DFT results

breithauptite (nickel antimonide) in P6$_{3}$/mmc; GGA-PBEsol; lattice parameter along the a axis 3.914 Å; unit-cell parameter c 5.073 Å; D$_{calc}$ 8.906 g cm⁻³; average nearest-neighbor distance ⟨d$_{NN}$⟩ 2.564 Å [observed: a = 3.942, c = 5.155 Å (NiAs type (B8), 50 at.% Sb), density 8.1 g/cm³ (breithauptite)]
iridium dioxide in P4$_{2}$/mnm, +1.2% biaxial strain in the (001) plane; GGA-PBEsol; lattice parameter along the a axis 4.525 Å; unit-cell parameter c 3.129 Å; D$_{calc}$ 11.62 g cm⁻³; average nearest-neighbor distance ⟨d$_{NN}$⟩ 1.968 Å; shortest Ir nearest-neighbour distance 1.968 Å; distance from iridium to the furthest atom in its first coordination sphere 1.991 Å [observed: unstrained IrO2 (rutile, P42/mnm): a = 4.49, c = 3.14 Å; unstrained IrO2 (tetragonal, P42/mnm): density 11.72 g/cm³]
Cu3Au-type Pt$_{3}$Sn, at 3 GPa; GGA-PBEsol; lattice parameter along the a axis 3.990 Å; D$_{calc}$ 18.41 g cm⁻³; average nearest-neighbor distance ⟨d$_{NN}$⟩ 2.821 Å; shortest Sn nearest-neighbour distance 2.821 Å; distance from tin to the furthest atom in its first coordination sphere 2.821 Å; relative volume change -1.249 % [observed: Pt3Sn (L1_2, Pm-3m) at ambient pressure: a = 4.01 Å (298 K)]
AlBN2 in P3m1, Si substituting for B, under -1% of biaxial strain in the (0001) plane, 1 in 9; GGA-PBEsol; lattice parameter along the a axis 2.823 Å; unit-cell parameter c 4.740 Å; average nearest-neighbor distance at the 4-coordinate dopant site 1.826 Å; change in cell volume per atom 1.240 %
L10 NiCu in P4/mmm; GGA-PBEsol; lattice parameter along the a axis 2.466 Å; unit-cell parameter c 3.551 Å; D$_{calc}$ 9.402 g cm⁻³; average nearest-neighbor distance ⟨d$_{NN}$⟩ 2.466 Å
titanium(II) sulfide in P6$_{3}$/mmc; GGA-PBEsol; lattice parameter along the a axis 3.207 Å; unit-cell parameter c 6.415 Å; D$_{calc}$ 4.646 g cm⁻³; average nearest-neighbor distance ⟨d$_{NN}$⟩ 2.450 Å [observed: a = 3.31 Å (NiAs type), density 4.46 g/cm³]
magnesium tin nitride in P3m1; GGA-PBEsol; lattice parameter along the a axis 3.420 Å; unit-cell parameter c 5.543 Å; D$_{calc}$ 5.058 g cm⁻³; average nearest-neighbor distance ⟨d$_{NN}$⟩ 2.046 Å; shortest Mg nearest-neighbour distance 2.061 Å; distance from magnesium to the furthest atom in its first coordination sphere 2.142 Å
CaC2-type barium peroxide, at 7.5 GPa; GGA-PBEsol; lattice parameter along the a axis 3.679 Å; D$_{calc}$ 6.323 g cm⁻³; average nearest-neighbor distance ⟨d$_{NN}$⟩ 1.829 Å; shortest O nearest-neighbour distance 1.468 Å; distance from oxygen to the furthest atom in its first coordination sphere 1.468 Å; relative volume change -7.498 % [observed: BaO2 (tetragonal, I4/mmm) at ambient pressure: a = 5.351 Å, density 5.43 g/cm³]
Zn5Se4Te in I-4m2; GGA-PBE; lattice parameter along the a axis 4.123 Å; unit-cell parameter c 29.00 Å; D$_{calc}$ 5.191 g cm⁻³; average nearest-neighbor distance ⟨d$_{NN}$⟩ 2.508 Å; separation of the closest pair of atoms 2.493 Å
zinc blende indium(III) phosphide, at 6 GPa; GGA-PBEsol; lattice parameter along the a axis 5.728 Å; D$_{calc}$ 5.152 g cm⁻³; average nearest-neighbor distance ⟨d$_{NN}$⟩ 2.480 Å; shortest P nearest-neighbour distance 2.480 Å; distance from phosphorus to the furthest atom in its first coordination sphere 2.480 Å; relative volume change -7.233 % [observed: InP (F-43m) at ambient pressure: density 4.787 g/cm³ (300 K); InP (cubic, F-43m) at ambient pressure: a = 5.869 Å]
YScInN3 in P3m1; GGA-PBEsol; lattice parameter along the a axis 3.319 Å; unit-cell parameter c 7.942 Å; D$_{calc}$ 6.371 g cm⁻³; average nearest-neighbor distance ⟨d$_{NN}$⟩ 2.304 Å
Janus SnSSe, P3m1 order with 50% unlike pairs; r²SCAN+D3(BJ); lattice parameter along the a axis 3.743 Å; unit-cell parameter c 30.42 Å; D$_{calc}$ 5.169 g cm⁻³; average nearest-neighbor distance ⟨d$_{NN}$⟩ 2.628 Å
zirconium oxysulfide in P2$_{1}$3; GGA-PBEsol; lattice parameter along the a axis 5.680 Å; D$_{calc}$ 5.049 g cm⁻³; average nearest-neighbor distance ⟨d$_{NN}$⟩ 2.242 Å [observed: a = 5.7 Å (cubic), density 4.87 g/cm³ (cubic)]
half-Heusler HfNiSn in F-43m; GGA-PBEsol; lattice parameter along the a axis 6.034 Å; D$_{calc}$ 10.76 g cm⁻³; average nearest-neighbor distance ⟨d$_{NN}$⟩ 2.613 Å [observed: a = 6.08 Å (half-Heusler, synchrotron powder XRD), density 10.5 g/cm³ (AgAsMg type, powder, X-ray density)]
PbSi$_{3}$CGe$_{3}$ in R3m, at 1.5 GPa; r²SCAN; lattice parameter along the a axis 7.577 Å; unit-cell parameter c 9.515 Å; D$_{calc}$ 5.490 g cm⁻³; average nearest-neighbor distance ⟨d$_{NN}$⟩ 2.187 Å; shortest Si nearest-neighbour distance 2.002 Å; distance from silicon to the furthest atom in its first coordination sphere 2.002 Å
TaRuNiAl in P4mm; GGA-PBEsol; lattice parameter along the a axis 2.992 Å; unit-cell parameter c 6.148 Å; D$_{calc}$ 11.10 g cm⁻³; average nearest-neighbor distance ⟨d$_{NN}$⟩ 2.575 Å
Mg$_{4}$As$_{2}$Se in P4/mmm; GGA-PBEsol; lattice parameter along the a axis 5.438 Å; unit-cell parameter c 5.348 Å; D$_{calc}$ 3.423 g cm⁻³; average nearest-neighbor distance ⟨d$_{NN}$⟩ 2.681 Å
TiFeSn in F$\bar{4}$3m; GGA-PBE; lattice parameter along the a axis 6.037 Å; D$_{calc}$ 6.713 g cm⁻³; average nearest-neighbor distance ⟨d$_{NN}$⟩ 2.614 Å; Fe–neighbour distance averaged over the 8 closest atoms 2.614 Å [observed: a = 6.33 Å (diffraction)]
InGa$_{2}$Al$_{3}$N$_{6}$ in P3m1, -2% uniaxial strain along [0001]; GGA-PBEsol; lattice parameter along the a axis 3.214 Å; unit-cell parameter c 15.34 Å; D$_{calc}$ 5.074 g cm⁻³; average nearest-neighbor distance ⟨d$_{NN}$⟩ 1.914 Å; shortest N nearest-neighbour distance 1.860 Å; distance from nitrogen to the furthest atom in its first coordination sphere 2.157 Å
InGa$_{2}$Al$_{3}$Te$_{6}$, Cd replacing Ga (CdGa) in a sheet, 1 in 6; GGA-PBE; lattice parameter along the a axis 7.271 Å; vertical distance between the top and bottom atoms 5.179 Å; average nearest-neighbor distance at the 4-coordinate dopant site 2.787 Å; relative change in area per atom 1.501 %
CoPd in R-3m; GGA-PBEsol; lattice parameter along the a axis 2.637 Å; unit-cell parameter c 12.68 Å; D$_{calc}$ 10.78 g cm⁻³; average nearest-neighbor distance ⟨d$_{NN}$⟩ 2.605 Å; shortest Pd nearest-neighbour distance 2.605 Å; distance from palladium to the furthest atom in its first coordination sphere 2.637 Å
hexagonal rhenium diboride, -0.5% uniaxial strain along [0001]; GGA-PBEsol; lattice parameter along the a axis 2.894 Å; unit-cell parameter c 7.412 Å; D$_{calc}$ 12.84 g cm⁻³; average nearest-neighbor distance ⟨d$_{NN}$⟩ 1.949 Å; shortest B nearest-neighbour distance 1.818 Å; distance from boron to the furthest atom in its first coordination sphere 1.818 Å [observed: unstrained ReB2 (P63/mmc): density 12.7 g/cm³; unstrained ReB2 (hexagonal, P63/mmc): a = 2.9, c = 7.478 Å (powder)]
FePtNi$_{6}$ in P4/mmm, -0.75% uniaxial strain along [001]; GGA-PBE; lattice parameter along the a axis 3.616 Å; unit-cell parameter c 7.120 Å; D$_{calc}$ 10.76 g cm⁻³; average nearest-neighbor distance ⟨d$_{NN}$⟩ 2.502 Å; shortest Fe nearest-neighbour distance 2.483 Å; distance from iron to the furthest atom in its first coordination sphere 2.557 Å
tetragonal zinc difluoride, +3% biaxial strain in the (001) plane; GGA-PBEsol; lattice parameter along the a axis 4.863 Å; unit-cell parameter c 3.058 Å; D$_{calc}$ 4.748 g cm⁻³; average nearest-neighbor distance ⟨d$_{NN}$⟩ 2.035 Å; shortest F nearest-neighbour distance 2.035 Å; distance from fluorine to the furthest atom in its first coordination sphere 2.095 Å [observed: unstrained ZnF2 (P42/mnm): a = 4.703, c = 3.134 Å (296 K); unstrained ZnF2 (tetragonal, P42/mnm): density 4.9 g/cm³]
sodium cuprate(III) in C2/m; GGA-PBEsol; lattice parameter along the a axis 6.460 Å; cell parameter along the b axis 2.739 Å; unit-cell parameter c 6.084 Å; D$_{calc}$ 4.265 g cm⁻³; average nearest-neighbor distance ⟨d$_{NN}$⟩ 1.966 Å; β (conventional cell) 121.0 ° [observed: a = 6.351, b = 2.747, c = 6.103 Å (powder, time-of-flight neutron diffraction, on the paper's own axes)]
Sc5InN6 in C2/m; GGA-PBEsol; lattice parameter along the a axis 10.54 Å; cell parameter along the b axis 3.192 Å; unit-cell parameter c 9.018 Å; D$_{calc}$ 5.130 g cm⁻³; average nearest-neighbor distance ⟨d$_{NN}$⟩ 2.218 Å; β (conventional cell) 115.3 °
cubic potassium fluorosilicate; r²SCAN; lattice parameter along the a axis 8.017 Å; D$_{calc}$ 2.840 g cm⁻³; average nearest-neighbor distance ⟨d$_{NN}$⟩ 1.956 Å [observed: a = 8.134 Å (hieratite), density 2.66 g/cm³ (cubic)]
tetragonal perovskite PTO, +0.8% biaxial strain in the (001) plane; GGA-PBEsol; lattice parameter along the a axis 3.892 Å; D$_{calc}$ 7.984 g cm⁻³; average nearest-neighbor distance ⟨d$_{NN}$⟩ 1.999 Å; shortest Pb nearest-neighbour distance 2.505 Å; distance from lead to the furthest atom in its first coordination sphere 2.794 Å [observed: unstrained PbTiO3 (P4mm): density 7.9 g/cm³ (single crystal); unstrained PbTiO3 (tetragonal perovskite, P4mm): a = 3.9 Å (ceramic, 300 K, powder XRD)]
ordered Hf$_{0.5}$Ti$_{1.5}$N in Amm2; GGA-PBEsol; lattice parameter along the a axis 3.064 Å; cell parameter along the b axis 6.946 Å; unit-cell parameter c 7.218 Å; D$_{calc}$ 7.568 g cm⁻³; average nearest-neighbor distance ⟨d$_{NN}$⟩ 2.089 Å
antiperovskite potassium auride oxide; r²SCAN; lattice parameter along the a axis 5.229 Å; D$_{calc}$ 3.837 g cm⁻³; average nearest-neighbor distance ⟨d$_{NN}$⟩ 2.831 Å; shortest K nearest-neighbour distance 2.614 Å; distance from potassium to the furthest atom in its first coordination sphere 2.614 Å [observed: a = 5.24 Å (X-ray diffraction)]
β-lithium antimonide, at 4.5 GPa; r²SCAN; lattice parameter along the a axis 6.298 Å; D$_{calc}$ 3.791 g cm⁻³; average nearest-neighbor distance ⟨d$_{NN}$⟩ 2.727 Å; shortest Li nearest-neighbour distance 2.727 Å; distance from lithium to the furthest atom in its first coordination sphere 2.727 Å; relative volume change -10.36 % [observed: Li3Sb (β, BiF3 type, Fm-3m) at ambient pressure: a = 6.572 Å (low-temperature phase, below 923 K); Li3Sb (β, Fm-3m) at ambient pressure: density 3.29 g/cm³]
Hf2Zr3Pb in P-6m2, Ti substituting for Zr (next to 6 Hf and 6 Zr), 16.7% Ti; GGA-PBEsol; lattice parameter along the a axis 3.216 Å; unit-cell parameter c 14.89 Å; average nearest-neighbor distance at the 12-coordinate dopant site 3.088 Å; change in cell volume per atom -1.951 %